Simulation summary

r2SCAN meta-GGA run on Ca3P (Pnma, #62) finished: largest atomic moment = 0.09 μB, magnetisation = 0.09 T, size of the spin polarisation at Fermi level = 92 %, lead of parallel spins over the best other order = 33 meV per magnetic atom
r2SCAN+U+rVV10 run on Tl2CuCoCl6 (I4/m) (remark: the magnetic order is undecided) finished: net magnetic moment = 0.20 μB per atom
r2SCAN+rVV10 run on thallium monotelluride (TlTe) (P-62m, #189) finished: density = 7.10 g/cm³, energy above competing phases = 89 meV/atom, cohesive energy = 2.62 eV/atom, states at Fermi level = 0.05 per eV per atom [measured: TlTe (tetragonal, I4/mcm): density 8.42 g/cm³]
PBEsol, harmonic run on Bi2AgKS4 (Cmc21, #36) finished: top of the phonon spectrum by PBEsol = 299 cm⁻¹, most imaginary phonon (negative, or 0 if there is none) by PBEsol = 0 cm⁻¹, lowest optical phonon at Γ (negative if imaginary) by PBEsol = 22 cm⁻¹, mean frequency of Ag's vibrations by PBEsol = 77 cm⁻¹, root-mean-square displacement of Ag along one axis at 298 K by PBEsol = 0.160 Å, root-mean-square displacement of Ag along one axis at 0 K by PBEsol = 0.0527 Å
r2SCAN+U run on MoCsF4 (P4/mmm, #123) finished: density = 4.37 g/cm³
r2SCAN meta-GGA run on K3BS3 (R3m, #160) finished: density = 1.78 g/cm³
r2SCAN meta-GGA run on In2Mg2Li (Cmcm, #63) finished: net magnetic moment = 0.00 μB per atom
DFT (PBE) run on PdLaO3 (Pnma, #62) finished: density = 7.32 g/cm³, energy above competing phases = 49 meV/atom, cohesive energy = 5.39 eV/atom, states at Fermi level = 0.41 per eV per atom
r2SCAN meta-GGA run on W4SrNa3O7N5 (P1, #1) finished: electronic permittivity = 7.50, lowest optical vibration at Γ = 65 cm⁻¹, highest vibration at Γ, with the longitudinal shift = 1103 cm⁻¹, total width of the hyperbolic ranges = 688 cm⁻¹, lowest polar vibration = 65 cm⁻¹
r2SCAN+D4 run on HfSc2O4I2 (P-3m1, #164) finished: formation energy = -3.08 eV per atom
r2SCAN meta-GGA run on PdFeF5 (P-1, #2) finished: largest atomic moment = 3.88 μB, magnetisation = 0.39 T, lead of parallel spins over the best other order = 18.5 meV per magnetic atom
DFT (PBEsol) run on AlBP2 (P-4m2, #115), uniaxially strained by +2% along [100], zero transverse strain finished: mean distance to the nearest neighbour = 2.120 Å, shortest distance from B to its first shell of neighbours = 2.046 Å, longest distance from B to its first shell of neighbours = 2.070 Å
rev-vdW-DF2 run on In2SeS (R3m) finished: formation energy = -0.54 eV per atom
the Wannier-Mott model (on r2SCAN's masses and permittivity) run on LaAlGeSe4 (Ama2) finished: binding energy of the exciton by the Wannier-Mott model = 0.095 eV, radius of the exciton by the Wannier-Mott model = 10.4 Å
HSE06 hybrid DFT run on Mn2TeSe (R3m, #160) finished: calculated band gap = 2.42 eV [measured: Mn2TeSe (alloy, P63mc): band gap 2.7 eV (film, UV-visible optical transmission)]
HSE06 hybrid DFT run on MnK2Te2 (Ibam, #72) finished: calculated least direct gap = 3.33 eV